{"formula": "Li2RaSiSe4", "sg": "I-42m", "xc": "PET-MAD-S 1.6 (machine-learned potential)", "lowest zone-center optical phonon frequency (negative if imaginary) [1/cm]": 51.49}
{"formula": "zinc-blende GaSb", "sg": "F-43m", "case": "Te on Sb's site", "xc": "HSE06", "total magnetic moment in charge state +1 [Bohr magnetons]": 0}
{"formula": "HfCu8In3", "sg": "R3m", "xc": "r²SCAN", "remark": "metallic, and in good metals electrons carry most of the heat", "ratio of bulk modulus to shear modulus": 2.28, "longitudinal wave speed c_L [km/s]": 4.60, "shear sound velocity [km/s]": 2.42, "average sound velocity [km/s]": 2.71, "Debye characteristic temperature [K]": 330, "κ_L,min [W/mK]": 0.88}
{"formula": "pyrite-type palladium pernitride", "case": "N_i× defect, Pd-rich case, periodic cell with 48 atoms", "xc": "TM", "remark": "doubtful: it includes the strain energy of another functional's geometry", "defect formation enthalpy ΔH_f [eV]": 2.4}
{"formula": "GaAl2BSb4", "sg": "Pm", "xc": "PET-OMAD-S (machine-learned potential)", "lowest zone-center optical phonon frequency (negative if imaginary) [1/cm]": 51.74}
{"formula": "MgRu2As2", "sg": "I4/mmm", "xc": "r²SCAN", "remark": "metallic, and in good metals electrons carry most of the heat", "ratio of bulk modulus to shear modulus": 3.48, "longitudinal wave speed c_L [km/s]": 5.07, "shear sound velocity [km/s]": 2.31, "average sound velocity [km/s]": 2.61, "Debye characteristic temperature [K]": 302, "κ_L,min [W/mK]": 0.82}
{"formula": "NiAs-type PtSn", "sg": "P6_3/mmc", "xc": "GGA-PBEsol", "remark": "without LO-TO splitting", "highest Γ-point phonon frequency [1/cm]": 191}
{"formula": "lithium nitrate", "sg": "R-3c", "xc": "r²SCAN", "highest phonon frequency ω_max [1/cm]": 1501, "maximum ω_LO(Γ) [1/cm]": 1501, "mean vibrational frequency [1/cm]": 551, "Debye temperature from the mean phonon frequency [K]": 1056, "maximum phonon gap [1/cm]": 292, "ZPVE [meV per atom]": 102.4}
{"formula": "TaI2Cl2", "sg": "Immm", "case": "S on Cl's site", "xc": "r2SCAN+rVV10 with HSE06 band edges", "full width at half maximum of the emission band at room temperature for hole capture at charge -1 [eV]": 0.34}
{"formula": "Pd5Al", "sg": "Pnma", "xc": "GGA-PBEsol", "superconducting T_c for a Coulomb pseudopotential of 0.10 [K]": 0.00, "superconducting T_c for a Coulomb pseudopotential of 0.16 [K]": 0.00}
{"formula": "potassium uranate", "sg": "I4/mmm", "xc": "r2SCAN+D3(BJ)", "lowest zone-center optical phonon frequency (negative if imaginary) [1/cm]": 101.8, "average high-frequency dielectric constant": 3.580, "long-wavelength refractive index n_∞ averaged over polarisation directions": 1.892, "Δn (n_e − n_o)": -0.241}
{"formula": "cuprous oxide", "sg": "Cmce", "case": "element: Cu", "experiment": "Cu2O (cuprite, Pn-3m): highest zone-centre phonon 605 cm⁻¹ (single crystal, infrared reflectance with Kramers-Kronig transformation)", "xc": "harmonic phonons in HSE06 (as a correction to r2SCAN's)", "lowest ω_opt(Γ) from HSE06 (< 0 if imaginary) [1/cm]": 43, "HSE06 hybrid-functional frequency of the top Gamma-point mode excluding the LO shift [1/cm]": 639, "HSE06 frequency of the lowest cell-doubling zone-boundary mode (imaginary modes shown as negative) [1/cm]": 24, "minimum phonon frequency ω_min from the HSE06 hybrid functional (negative if imaginary, otherwise 0) [1/cm]": 0, "maximum phonon frequency (HSE06) [1/cm]": 661, "mean phonon wavenumber at the HSE06 level [1/cm]": 257}